Calculated properties

Task: estimate the r2SCAN+rVV10 result for HfOsIrGa (F-43m) (remark: with spin-orbit coupling).
Answer: energy relative to competing phases 40 meV atom⁻¹

Q: What does DFT-r2SCAN give for Ti$_{2}$CoAl$_{3}$ (#194)?
A: The electric field gradient V$_{zz}$ at Ti is 0.65 ×10²¹ V/m², the electric field gradient asymmetry η at the titanium nucleus is 0.00, the Ti quadrupolar coupling constant C$_{Q}$ (absolute value) is 3.87 MHz, the highest-frequency Ti NQR line is 0.829 MHz, the electric field gradient V$_{zz}$ at Co is -0.09 ×10²¹ V/m² and the electric field gradient asymmetry η at the cobalt nucleus is 0.00.

Task: estimate the r2SCAN shifted to the HSE06 gap result for gallium(II) oxide (GaO) (#92).
Answer: optical absorption edge at 1 μm⁻¹ (direct transitions only) 4.92 eV, calculated optical absorption onset relative to E$_{g}$ 0.06 eV, optical absorption edge at 10 μm⁻¹ (direct transitions only) 4.97 eV, direct absorption coefficient at 589 nm 0.00 per μm and ideal solar cell efficiency for a 0.5 μm thick absorber with direct absorption only 0.0 %

Task: estimate the DFT-r2SCAN result for Eu$_{2}$VO$_{4}$(SO$_{4}$) (#119).
Answer: Fermi-level DOS projected onto Eu 5d orbitals (per eV per Eu atom) 0.017, Fermi-level DOS projected onto Eu 4f orbitals (per eV per Eu atom) 5.18, Fermi-level DOS projected onto V 3d orbitals (per eV per V atom) 0.073, Fermi-level DOS projected onto S 3p orbitals (per eV per S atom) 0.003 and Fermi-level DOS projected onto O 2p orbitals (per eV per O atom) 0.023

Q: What does DFT-r2SCAN give for HfTi2Ni4Sb4 (I-42m) (at 600 K)?
A: The κ$_{L}$ is 4.3 W m-1 K-1, the isotopically pure lattice thermal conductivity is 4.4 W m-1 K-1, the phonon thermal conductivity for a grain size of 100 nm is 2.9 W m-1 K-1, the lattice thermal diffusivity is 2.0 mm²/s, the volumetric specific heat at constant volume is 2.16 MJ/(m³ K) and the heat-capacity-weighted phonon–phonon linewidth in per cent of frequency is 1.2.

Task: estimate the DFT-r2SCAN result for CePd2Al2 (No. 129).
Answer: Fermi-level DOS projected onto Ce 5d orbitals (per eV per Ce atom) 0.95, Fermi-level DOS projected onto Ce 4f orbitals (per eV per Ce atom) 0.64, Fermi-level DOS projected onto Pd 4d orbitals (per eV per Pd atom) 0.21 and Fermi-level DOS projected onto Al 3p orbitals (per eV per Al atom) 0.64

Task: estimate the DFT-r2SCAN result for Sc$_{12}$Mg$_{3}$Zr (#123).
Answer: calculated band gap 0.00 eV

Q: What does r2SCAN+rVV10 give for Ba6ZnAu (I4/mmm)?
A: The volume is 46.5 Å^3/atom.

Task: estimate the DFT-r2SCAN result for cubic cobalt diselenide.
Answer: volume 17.0 Å^3/atom
Measurements on CoSe2 (Pa-3) find a volume of 16.76 Å³/atom (diffraction).

Q: What does r2SCAN with HSE06's shift give for a-B$_{55}$H$_{45}$ (1.846 g/cm3) (remark: a learned potential made the glass; this method failed a lab check: refractive index)?
A: The refractive index at 633 nm is 2.572.

Task: estimate the r2SCAN+rVV10 result for Cs$_{2}$SeBr$_{4}$Cl$_{2}$ (#139).
Answer: nearest-neighbour bond length d(Se–Cl) 2.43 Å, nearest-neighbour bond length d(Se–Br) 2.59 Å and nearest-neighbour bond length d(Cs–Cl) 3.71 Å

Task: estimate the r2SCANh result for Ca$_{3}$MoO$_{6}$ (#14).
Answer: magnetic moment 0.00 μB/atom

Q: What does DFT-r2SCAN give for Ta$_{2}$MnAl$_{3}$ (#166)?
A: The volumetric mass density is 9.05 g/cc, the energy relative to competing phases is -38 meV atom⁻¹, the cohesive energy per atom is 5.35 eV atom⁻¹ and the total DOS at the Fermi energy is 0.50 per eV per atom.

Task: estimate the r2SCAN+rVV10 result for C$_{6}$H$_{4}$IN$_{3}$ (#64).
Answer: energy above the convex hull 406 meV atom⁻¹, cohesive energy per atom 4.92 eV atom⁻¹, volumetric mass density 2.28 g/cc and formation enthalpy with spin-orbit coupling 0.187 eV atom⁻¹

Q: What does DFT-r2SCAN give for CuMg2(PO4)2 (P-1)?
A: The energy above the convex hull is 0.0 meV atom⁻¹, the cohesive energy per atom is 5.30 eV atom⁻¹ and the volumetric mass density is 3.50 g/cc.

Q: What does DFT-r2SCAN give for NdMnGe (#129) (remark: metallic, and in good metals electrons carry most of the heat)?
A: The bulk/shear modulus ratio is 1.40, the v$_{l}$ is 4.62 km s⁻¹, the shear sound velocity is 2.79 km s⁻¹, the Debye velocity is 3.09 km s⁻¹, the Θ$_{D}$ is 330 K and the minimum lattice thermal conductivity κ$_{min}$ is 0.73 W m-1 K-1.

Task: estimate the DFT-r2SCAN result for CaMgAu (#189).
Answer: Im ε$_{inter}$ at ħω = 0.5 eV 112, Im ε$_{inter}$ at ħω = 0.75 eV 43, Im ε$_{inter}$ at ħω = 1 eV 24, Im ε$_{inter}$ at ħω = 1.25 eV 18, Im ε$_{inter}$ at ħω = 1.5 eV 20 and Im ε$_{inter}$ at ħω = 2 eV 12

Q: What does DFT (LDA) give for MoNi$_{5}$Al$_{4}$ (#123) (+1.5% biaxial strain in the (001) plane)?
A: The calculated band gap is 0.00 eV.

Q: What does PET-OMat-S (machine-learned potential) give for MgCd$_{3}$Hg$_{2}$Se$_{2}$Te$_{4}$ (#1)?
A: The bulk modulus B is 36 GPa.

Task: estimate the DFT-r2SCAN result for Li3PtIn3O8 (R-3m).
Answer: energy above the convex hull 35 meV atom⁻¹, cohesive energy per atom 4.39 eV atom⁻¹, volumetric mass density 6.68 g/cc and formation enthalpy with spin-orbit coupling -1.704 eV atom⁻¹

Q: What does DFT-r2SCAN give for SrBOF$_{3}$ (#14)?
A: The mean net atomic charge of Sr from Bader analysis is 1.75 e, the mean net atomic charge of B from Bader analysis is 2.48 e, the mean net atomic charge of O from Bader analysis is -1.64 e and the mean net atomic charge of F from Bader analysis is -0.86 e.

Task: estimate the r2SCAN+U result for NiVO(PO4)2 (Pnma).
Answer: volume 12.7 Å^3/atom

Q: What does r2SCAN+rVV10 give for TaIr$_{3}$(111) on lead(II) oxide (100)?
A: The shortest nearest-neighbour distance across the interface is 1.89 Å and the interface dipole is 2.42 eV.

Q: What does r2SCAN+rVV10 give for C$_{12}$H$_{22}$CdCl$_{2}$N$_{4}$S$_{2}$ (#2)?
A: The elastic stiffness C44 is 11.3 GPa, the elastic stiffness C55 is 4.0 GPa, the elastic stiffness C66 is 10.8 GPa, the elastic stiffness C14 is 6.5 GPa, the elastic stiffness C15 is -2.1 GPa and the elastic stiffness C16 is -8.7 GPa.